Q: What does PBEsol+DMFT give for trigonal RhPd (P-3m1, no. 164)?
A: The electronic heat capacity coefficient is 9.960 mJ/(mol K²).

Task: estimate the PBEsol+DMFT result for Zr3Rh2NiGa3 (P-62m).
Answer: electronic heat capacity coefficient 15.138 mJ/(mol K²)

Task: estimate the DFT-r2SCAN result for orthorhombic ScZrPt$_{4}$Si$_{2}$ (Amm2, no. 38).
Answer: energy above the convex hull 0.0 meV atom⁻¹, E$_{coh}$ per atom 6.40 eV per atom, electronic DOS g(E$_{F}$) 0.29 per eV per atom, γ$_{bare}$ 5.44 mJ/(mol K²), crystal density 12.63 g/cm3 and ΔH$_{f}$ (incl. SOC) -1.161 eV per atom

Q: What does DFT-r2SCAN give for Y5Cu4Ag (P4/mmm)?
A: The energy above the convex hull is 19 meV atom⁻¹, the E$_{coh}$ per atom is 4.14 eV per atom, the electronic DOS g(E$_{F}$) is 0.54 per eV per atom, the γ$_{bare}$ is 12.8 mJ/(mol K²) and the crystal density is 6.26 g/cm3.

Task: estimate the r²SCAN+rVV10 result for amorphous 80Ta$_{2}$O$_{5}$–12Al$_{2}$O$_{3}$–8Nb$_{2}$O$_{5}$ (mol%) (remark: a learned potential made the glass).
Answer: phonon entropy at 300 K 2.36 k_B per atom and ZPE 73.9 meV atom⁻¹

Task: estimate the r²SCAN+rVV10 result for CrTa2S6 (C2/m).
Answer: energy above the convex hull 10 meV atom⁻¹, E$_{coh}$ per atom 5.44 eV per atom, electronic DOS g(E$_{F}$) 0.26 per eV per atom, γ$_{bare}$ 5.49 mJ/(mol K²), crystal density 5.64 g/cm3 and ΔH$_{f}$ (incl. SOC) -1.112 eV per atom

Task: estimate the r²SCAN, harmonic, at constant volume result for trigonal InSiO$_{3}$ (P-31m, no. 162).
Answer: lattice specific heat at 298 K in the harmonic approximation (r2SCAN) 82.5 J/(mol K)

Task: estimate the PBEsol+DMFT at 600 K with a fixed double counting, paramagnetic result for tetragonal YCo$_{9}$Si$_{4}$ (I4/mcm, no. 140).
Answer: calculated paramagnetic-phase band gap from dynamical mean-field theory 0.0 eV, DMFT mass renormalization 1.69, electronic specific heat coefficient γ per formula unit from dynamical mean-field theory 87.2 mJ/(mol K²), largest instantaneous local magnetic moment along one axis from DMFT 1.49 μ_B and largest long-time local moment (z component, paramagnetic DMFT) 0.46 μ_B
In experiments on it, the band gap is 0 eV (a metal, no gap) and the Sommerfeld coefficient is 200 mJ/(mol K²) (roughly, from the specific heat, on a polycrystal).

Q: What does PET-OMAD-S (machine-learned potential) give for orthorhombic HfSnO$_{4}$ (Pmn2$_{1}$, no. 31)?
A: The lowest optical-branch frequency at the BZ center (negative for an imaginary mode) is 82.40 cm^-1, the average linear CTE at 300 K is 10.09 ×10⁻⁶ K⁻¹, the Grüneisen parameter at 300 K is 1.862, the C$_{p}$ at 300 K is 115.98 J/(mol K) and the entropy at 298.15 K is 114.42 J/(mol K).

Task: estimate the DFT-r2SCAN result for hexagonal BaPdZn (P6$_{3}$/mmc, no. 194).
Answer: energy above the convex hull 0.0 meV atom⁻¹, E$_{coh}$ per atom 3.08 eV per atom, electronic DOS g(E$_{F}$) 0.49 per eV per atom, γ$_{bare}$ 3.48 mJ/(mol K²) and crystal density 6.43 g/cm3

Task: estimate the r²SCAN+rVV10 result for amorphous Si$_{0.77}$Y$_{0.18}$B$_{0.05}$O$_{0.884}$N$_{0.667}$ (remark: a learned potential made the glass).
Answer: phonon entropy at 300 K 1.61 k_B per atom and ZPE 102 meV atom⁻¹

Q: What does DFT-r2SCAN give for hexagonal Zr$_{3}$RhGa$_{5}$ (P-62m, no. 189)?
A: The energy above the convex hull is 0.0 meV atom⁻¹, the E$_{coh}$ per atom is 4.82 eV per atom, the electronic DOS g(E$_{F}$) is 0.33 per eV per atom, the γ$_{bare}$ is 7.02 mJ/(mol K²) and the crystal density is 7.79 g/cm3.

Task: estimate the DFT-r2SCAN result for Mg3In2Sn2 (C2/m).
Answer: energy above the convex hull 87 meV atom⁻¹, E$_{coh}$ per atom 2.43 eV per atom, electronic DOS g(E$_{F}$) 0.31 per eV per atom, γ$_{bare}$ 5.18 mJ/(mol K²), crystal density 5.01 g/cm3 and ΔH$_{f}$ (incl. SOC) -0.083 eV per atom

Task: estimate the PBEsol+DMFT result for tetragonal Ni$_{5}$GaP (P4/mmm, no. 123) ((100)-plane biaxial strain: -0.8%).
Answer: electronic heat capacity coefficient 3.304 mJ/(mol K²)

Q: What does PET-OMAD-S (machine-learned potential) give for tetragonal SnP?
A: The entropy at 298.15 K is 70.30 J/(mol K).

Task: estimate the PET-OMAD-S (machine-learned potential) result for α-Ga$_{2}$O$_{3}$.
Answer: average linear CTE at 300 K 7.345 ×10⁻⁶ K⁻¹, Grüneisen parameter at 300 K 1.434, C$_{p}$ at 300 K 95.35 J/(mol K) and entropy at 298.15 K 85.00 J/(mol K)
As measured, it has a linear thermal expansion coefficient of 11 10⁻⁶/K (α (corundum), powder, along c). As measured, Ga2O3 (C2/m) has a heat capacity of 92.1 J/(mol K) (298.15 K, evaluated compilation) and a standard entropy of 20.23 cal/(mol K) (298 K).

Task: estimate the DFT-r2SCAN result for pyrite-type PtAs$_{2}$.
Answer: phonon entropy at 50 K 5.7 J/(mol K), phonon entropy at 100 K 24.9 J/(mol K), phonon entropy at 200 K 61.8 J/(mol K), phonon entropy at 298 K 88.5 J/(mol K), phonon entropy at 600 K 138.6 J/(mol K) and phonon entropy at 1000 K 176.4 J/(mol K)

Q: What does DFT-r2SCAN give for HfPb2GeO8 (Cmm2)?
A: The lowest optical-branch frequency at the BZ center (negative for an imaginary mode) is 71.83 cm^-1, the average linear CTE at 300 K is 4.056 ×10⁻⁶ K⁻¹, the Grüneisen parameter at 300 K is 0.873, the C$_{p}$ at 300 K is 232.8 J/(mol K) and the entropy at 298.15 K is 244.4 J/(mol K).

Q: What does r²SCAN+rVV10 give for orthorhombic Tm$_{2}$Te$_{5}$ (Cmcm, no. 63) (remark: 4f levels left out)?
A: The energy above the convex hull is 28 meV atom⁻¹, the electronic DOS g(E$_{F}$) is 0.16 per eV per atom, the γ$_{bare}$ is 2.59 mJ/(mol K²), the crystal density is 8.06 g/cm3 and the ΔH$_{f}$ (incl. SOC) is -1.127 eV per atom.

Task: estimate the self-consistent phonons (a learned potential corrected by r²SCAN, on DFT's structure as the potential relaxed it when warm) result for monoclinic Ag$_{2}$HgGeSe$_{2}$S$_{2}$ (C2, no. 5) (temperature: 300).
Answer: vibrational free energy at 300 K from SCPH with an r2SCAN-corrected potential -49.7 meV atom⁻¹, vibrational entropy at 300 K from SCPH with an r2SCAN-corrected machine-learning potential 335.2 J/(mol K), dynamical stabilization temperature (SCPH, r2SCAN-corrected potential) 0.0 K and σ^A (300 K, SCPH, r2SCAN-corrected MLIP, no zero-point motion) 0.34

Q: What does DFT-r2SCAN give for Fe$_{61}$B$_{34}$W$_{5}$ glass (remark: a learned potential made the glass)?
A: The phonon entropy at 300 K is 2.66 k_B per atom and the ZPE is 57.4 meV atom⁻¹.

Task: estimate the DFT-r2SCAN result for K3SbO3 (P213).
Answer: heat capacity C$_{v}$ at 50 K 51.8 J/(mol K), heat capacity C$_{v}$ at 100 K 100.8 J/(mol K), heat capacity C$_{v}$ at 200 K 137.9 J/(mol K), heat capacity C$_{v}$ at 298 K 153.3 J/(mol K), heat capacity C$_{v}$ at 600 K 168.0 J/(mol K) and heat capacity C$_{v}$ at 1000 K 172.2 J/(mol K)

Task: estimate the DFT-r2SCAN result for hexagonal ScCu$_{3}$Al$_{2}$ (P6$_{3}$/mmc, no. 194).
Answer: energy above the convex hull 36 meV atom⁻¹, E$_{coh}$ per atom 4.18 eV per atom, electronic DOS g(E$_{F}$) 0.26 per eV per atom, γ$_{bare}$ 3.72 mJ/(mol K²) and crystal density 5.53 g/cm3

Q: What does PBEsol+DMFT give for orthorhombic YRhPtAu (Pmmm, no. 47)?
A: The electronic heat capacity coefficient is 7.316 mJ/(mol K²).

Task: estimate the PBEsol+DMFT result for Ta5TiSi8 (Amm2).
Answer: electronic heat capacity coefficient 13.69 mJ/(mol K²)

Task: estimate the DFT-r2SCAN result for monoclinic VMo$_{4}$Al (C2/m, no. 12).
Answer: energy above the convex hull 103 meV atom⁻¹, E$_{coh}$ per atom 5.25 eV per atom, electronic DOS g(E$_{F}$) 0.68 per eV per atom, γ$_{bare}$ 9.54 mJ/(mol K²) and crystal density 8.48 g/cm3

Task: estimate the PBEsol+DMFT result for tetragonal TiAg$_{5}$ (P4/mmm, no. 123).
Answer: electronic heat capacity coefficient 14.766 mJ/(mol K²)

Task: estimate the DFT-r2SCAN result for monoclinic La$_{2}$Ni (C2/m, no. 12).
Answer: energy above the convex hull 17 meV atom⁻¹, E$_{coh}$ per atom 4.37 eV per atom, electronic DOS g(E$_{F}$) 0.91 per eV per atom, γ$_{bare}$ 6.45 mJ/(mol K²) and crystal density 6.60 g/cm3

Q: What does DFT-PBEsol give for cubic MgY$_{2}$In (Fm-3m, no. 225)?
A: The lowest optical-branch frequency at the BZ center (negative for an imaginary mode) is 128.2 cm^-1, the average linear CTE at 300 K is 12.81 ×10⁻⁶ K⁻¹, the Grüneisen parameter at 300 K is 1.378, the C$_{p}$ at 300 K is 99.32 J/(mol K) and the entropy at 298.15 K is 157.36 J/(mol K).

Task: estimate the PET-OMat, harmonic, on a structure that the potential relaxed and DFT didn't result for orthorhombic Ag$_{2}$InSbO$_{6}$ (Pnnn, no. 48).
Answer: upper-to-lower edge frequency ratio of the lowest phonon band gap (machine-learning potential, 1 if no gap) 1.02, zero-point energy from a machine-learned potential 53.0 meV atom⁻¹ and S$_{vib}$ (298 K, MLIP) 253 J/(mol K)

Q: What does PBEsol+DMFT give for orthorhombic CaLaRu$_{4}$P$_{4}$ (Cmmm, no. 65)?
A: The electronic heat capacity coefficient is 9.05 mJ/(mol K²).

Task: estimate the DFT-r2SCAN result for tetragonal Ca$_{2}$Pd$_{3}$PtSb$_{4}$ (P-4m2, no. 115).
Answer: energy above the convex hull 68 meV atom⁻¹, E$_{coh}$ per atom 3.98 eV per atom, electronic DOS g(E$_{F}$) 0.40 per eV per atom, γ$_{bare}$ 9.5 mJ/(mol K²), crystal density 7.94 g/cm3 and ΔH$_{f}$ (incl. SOC) -0.736 eV per atom